According to DFT (r2SCAN), Ag6SiF12 [R-3, #148] (remark: may be too low, without LO-TO splitting) has a highest phonon frequency ω_max of 686 cm^-1.

According to DFT (r2SCAN), orthorhombic-I ZrO2 [Pbca] has a highest phonon frequency ω_max of 798 cm^-1, a frequency of the highest longitudinal optical (LO) mode at the Γ point of 798 cm^-1, a phonon band centre of 374 cm^-1, a ΘD from the first moment of the phonon DOS of 717 K, a widest gap in the phonon density of states of 7 cm^-1 and a ZPVE of 69.5 meV per atom. As measured, ZrO2 (fluorite, Fm-3m) has a zone-centre LO phonon of 680 cm⁻¹.

According to DFT (r2SCAN), BaMg2V2O8 [I4_1/acd, #142] has a highest phonon frequency ω_max of 937 cm^-1, a phonon band centre of 393 cm^-1, a ΘD from the first moment of the phonon DOS of 754 K, a widest gap in the phonon density of states of 265 cm^-1, a ZPVE of 73.1 meV per atom and a specific heat at constant volume at 298 K of 0.573 J/g·K.

At the r²SCAN+U level, ZnNi3O7 [R-3, #148] shows a highest phonon frequency ω_max of 734 cm^-1, a frequency of the highest longitudinal optical (LO) mode at the Γ point of 725 cm^-1, a phonon band centre of 448 cm^-1, a ΘD from the first moment of the phonon DOS of 859 K, a widest gap in the phonon density of states of 38 cm^-1 and a ZPVE of 83.3 meV per atom.

According to r²SCAN+rVV10, In2Sn3F8 [C2/c, #15] has a highest phonon frequency ω_max of 479 cm^-1 and a frequency of the highest longitudinal optical (LO) mode at the Γ point of 479 cm^-1.

According to DFT (r2SCAN), Zn2PdO4 [Imma, #74] (remark: may be too low, without LO-TO splitting) has a highest phonon frequency ω_max of 655 cm^-1.

At the r²SCAN+rVV10 level, CsYbS2 [P63/mmc] (remark: may be too low, without LO-TO splitting) shows a highest phonon frequency ω_max of 270 cm^-1.

At the DFT (r2SCAN) level, hafnium oxide (HfO2) [Pmn2_1, #31] shows a highest phonon frequency ω_max of 725 cm^-1, a frequency of the highest longitudinal optical (LO) mode at the Γ point of 725 cm^-1, a phonon band centre of 367 cm^-1, a ΘD from the first moment of the phonon DOS of 703 K, a widest gap in the phonon density of states of 0 cm^-1 and a ZPVE of 68.2 meV per atom. As measured, HfO2 (P21/c) has a Debye temperature of 484 K (polycrystal, from elastic constants, from sonic-resonance elastic moduli).

At the r²SCAN+U level, Ba3Mo2O8 [C2, #5] shows a highest phonon frequency ω_max of 836 cm^-1, a frequency of the highest longitudinal optical (LO) mode at the Γ point of 836 cm^-1, a phonon band centre of 286 cm^-1, a ΘD from the first moment of the phonon DOS of 549 K, a widest gap in the phonon density of states of 277 cm^-1 and a ZPVE of 53.2 meV per atom.

At the DFT (r2SCAN) level, RhAsP [P2_1/c, #14] shows a highest phonon frequency ω_max of 457 cm^-1, a phonon band centre of 253 cm^-1, a ΘD from the first moment of the phonon DOS of 486 K, a widest gap in the phonon density of states of 16 cm^-1, a ZPVE of 47.1 meV per atom and a specific heat at constant volume at 298 K of 0.313 J/g·K.

At the r²SCAN+U level, Ca2VO3 [Immm, #71] shows a highest phonon frequency ω_max of 566 cm^-1, a frequency of the highest longitudinal optical (LO) mode at the Γ point of 566 cm^-1, a phonon band centre of 315 cm^-1, a ΘD from the first moment of the phonon DOS of 603 K, a widest gap in the phonon density of states of 0 cm^-1 and a ZPVE of 58.5 meV per atom.

At the DFT (r2SCAN) level, SrCaF4 [P4/mmm] shows a highest phonon frequency ω_max of 433 cm^-1, a frequency of the highest longitudinal optical (LO) mode at the Γ point of 433 cm^-1, a phonon band centre of 235 cm^-1, a ΘD from the first moment of the phonon DOS of 450 K, a widest gap in the phonon density of states of 0 cm^-1 and a ZPVE of 43.7 meV per atom. When Ca0.5Sr0.5F2 (alloy, Fm-3m) is measured, the Debye temperature is 346 K (diffraction, X-ray Debye-Waller factor).

According to r²SCAN+U, CaInMoF6 [P-31c, #163] has a highest phonon frequency ω_max of 503 cm^-1 and a frequency of the highest longitudinal optical (LO) mode at the Γ point of 503 cm^-1.

According to DFT (r2SCAN), TaW [Imma, #74] has a highest phonon frequency ω_max of 203 cm^-1, a phonon band centre of 152 cm^-1, a ΘD from the first moment of the phonon DOS of 291 K, a widest gap in the phonon density of states of 0 cm^-1, a ZPVE of 28.2 meV per atom and a specific heat at constant volume at 298 K of 0.130 J/g·K.

At the DFT (r2SCAN) level, Na5Er4Si4O16F [I-4, #82] shows a highest phonon frequency ω_max of 1044 cm^-1, a frequency of the highest longitudinal optical (LO) mode at the Γ point of 1041 cm^-1, a phonon band centre of 392 cm^-1, a ΘD from the first moment of the phonon DOS of 751 K, a widest gap in the phonon density of states of 286 cm^-1 and a ZPVE of 72.8 meV per atom.

At the DFT (r2SCAN) level, LiLa2HO3 [Immm] shows a highest phonon frequency ω_max of 1370 cm^-1, a frequency of the highest longitudinal optical (LO) mode at the Γ point of 1365 cm^-1, a phonon band centre of 388 cm^-1, a ΘD from the first moment of the phonon DOS of 744 K, a widest gap in the phonon density of states of 298 cm^-1 and a ZPVE of 72.1 meV per atom.